Computed values

WC gives Ti2Ag [I4/mmm] a volume of 16.7 Å3/atom. r2SCAN predicts that CeCo2Si2 [I4/mmm] has a volume of 15.3 Å3/atom. Experimentally, it has a volume of 15.34 Å³/atom (diffraction). r2SCAN+U predicts that NpMnSr2O6 [P2_1/c] has a volume of 14.0 Å3/atom. r2SCAN gives Pd2Y3Ge3 [Cmcm] a volume of 20.4 Å3/atom. r2SCAN predicts that FePdPt4 [P4/mmm] has a volume of 14.8 Å3/atom. HSE06 predicts that Mo3Ta5 [Pmm2] has a volume of 17.0 Å3/atom. EAM (force field) predicts that FeCo2 [C2/c] has a volume of 11.2 Å3/atom. r2SCAN predicts that tetragonal LaC2 [I4/mmm] has a volume of 17.1 Å3/atom. Experiment gives LaC2 (I4/mmm) a volume of 16.95 Å³/atom (diffraction). r2SCAN+rVV10 predicts that In2ZnCl4 [P2_1/m] has a volume of 27.6 Å3/atom. r2SCAN gives WO3 [P-421m] (-0.75% biaxial strain in the (100) plane) a volume of 13.7 Å3/atom. Experiment gives unstrained WO3 (P21/c) a volume of 13.24 Å³/atom (diffraction). HSE06 predicts that GaAl3Ca2Se8 [Pm] has a volume of 25.4 Å3/atom. r2SCAN predicts that Au4Ag3Ge [I4/mmm] has a volume of 17.5 Å3/atom.